crystal	symmetry	case	method	remark	result	experimental value
half-Heusler SnAuMg	F-43m, cubic	-	PET-OMat-S (machine-learned potential)	-	volume 23.1 A^3/atom	volume 21.95 Å³/atom (diffraction)
C10H8I2N2O2Pb	C2/c	-	r²SCAN+rVV10	-	absolute value of eQV_zz/h at the iodine nucleus 265 MHz; highest zero-field quadrupole resonance frequency of the I nuclei 73.1 MHz	-
Sr0.238Ba0.762TiO3	Pm-3m	random alloy	DFT (r2SCAN)	The cell didn't keep the structure that is given, since the atoms of one kind of site moved 0.12 Å together, so its values are those of a distorted form	alloy formation energy relative to the end members -2.8 meV atom⁻¹; regular-solution interaction parameter -0.077 eV per shared site; calculated density 5.76 g/cm³; relative volume deviation from Vegard's law 1.7 %	-
orthorhombic BiAu2Pd3	Cmmm, orthorhombic	-	DFT (r2SCAN)	-	g(EF) 0.40 per eV per atom	-
orthorhombic cesium monoantimonide	P212121, orthorhombic	-	r²SCAN+rVV10	-	∂Eg/∂p 35.0 meV/GPa; calculated bandgap volume deformation potential αV -0.49 eV; calculated change in the smallest direct energy gap per unit volumetric strain -0.49 eV; bulk modulus 14.0 GPa	-
TiW2Cr	F-43m	-	DFT (r2SCAN)	-	interband imaginary permittivity ε″ at 3 eV 20; interband imaginary permittivity ε″ at 5 eV 18	-
tetragonal ordered Mg0.5Zn0.5S	P-4m2, tetragonal	(112) slab	r²SCAN+rVV10	-	E_vac − E_VBM 6.50 eV	-
monoclinic ScYO4	Cm, monoclinic	at 9 GPa	HSE06+BSE	-	binding energy of the lowest Q = 0 exciton 1.025 eV; EX (lowest bright state) 4.580 eV; n(589 nm) with excitonic effects 2.126	-